vdW-DF3-opt1 predicts that HgMgS₂SeZn (#6) has a volume of 23 A^3/atom.
BEEF-vdW gives ordered TaSi₀.₅Ge₁.₅ (#8) a volume of 16 A^3/atom.
MACE-MPA-0 (machine-learned potential) predicts that CoInNiSb (#51) (-1.5% (100) biaxial strain) has a volume of 17 A^3/atom.
MS-PBEl predicts that FeIn₅Ru₄ (#123) (at 10 GPa) (remark: doubtful) has a volume of 16 A^3/atom.
r²SCAN+U+rVV10 predicts that Cr₂F₁₂Mg (#2) has a volume of 12 A^3/atom.
r²SCAN+U predicts that MnO₆VW (#2) has a volume of 11 A^3/atom.
r2SCAN gives BaIrSi₃ (#107) a volume of 19 A^3/atom.
In the lab, C6N3S2F4 (C2/c) shows a volume of 13.14 Å³/atom (90 K, diffraction). r²SCAN+rVV10 predicts that C6N3S2F4 (C2/c) has a volume of 13 A^3/atom.
HSE06 gives PbBiCuTeSe2 (Pnma) a volume of 27 A^3/atom.
PBEsol+D3 predicts that AgZn2I5 (P1) (at 4.5 GPa) has a volume of 28 A^3/atom.
r2SCAN gives AsLaP₄ (#11) a volume of 23 A^3/atom.
r²SCAN+rVV10 predicts that InTe₂ (#62) has a volume of 33 A^3/atom.
r²SCAN+U gives CaLaMnO₆Sn (#1) a volume of 12 A^3/atom.
r²SCAN+D3(BJ) predicts that Ga3AlP2As2 (Pmm2) (at 1 GPa) has a volume of 21 A^3/atom.
r²SCAN+rVV10 gives PdTe₂Ti (#14) a volume of 25 A^3/atom.
As measured, Co2Mn3O8 (Pmn21) has a volume of 10.16 Å³/atom (diffraction). r²SCAN+U gives Co₂Mn₃O₈ (#31) a volume of 10 A^3/atom.
r²SCAN+rVV10 predicts that AsLa₃S₆ (#36) has a volume of 27 A^3/atom.
r2SCAN gives Co₃Ni₄ (#139) a volume of 11 A^3/atom.
r²SCAN+U gives InK₄O₁₂Pu₃ (#2) a volume of 15 A^3/atom.
r2SCAN gives Sc3Ni8In (R3m) a volume of 13 A^3/atom.
Experiment gives Ni2In3 (P-3m1) a volume of 17.65 Å³/atom (diffraction). MACE-MPA-0 (machine-learned potential) gives Ni2In3 (P-3m1) a volume of 18 A^3/atom.
r2SCAN predicts that As₂CoCr (#164) has a volume of 15 A^3/atom.
r2SCAN gives Fe₄RhV (#65) a volume of 13 A^3/atom.
r²SCAN+rVV10 predicts that AgIrPt₂Se₆ (#162) has a volume of 22 A^3/atom.
PBEsol predicts that Ga₂La₃Rh₂Zn (#8) has a volume of 22 A^3/atom.
r2SCAN gives O₆PuRh₂Tl₂ (#12) a volume of 16 A^3/atom.
r²SCAN+rVV10 gives Cl₉PbRb₃Sn₂ (#164) a volume of 34 A^3/atom.
r2SCAN predicts that Pt₃Ru₂ (#166) (+1.6% (0001) biaxial strain) has a volume of 15 A^3/atom.
r2SCAN predicts that Cs2Li2RhO4 (Immm) (+1% biaxial strain in the (001) plane) has a volume of 16 A^3/atom.
r2SCAN predicts that HoMoO₆Sr₂ (#14) has a volume of 14 A^3/atom.
r2SCAN predicts that BeO₃Zn₂ (#36) has a volume of 10 A^3/atom.
r2SCAN predicts that Pb₃SSe₃Zn (#8) has a volume of 28 A^3/atom.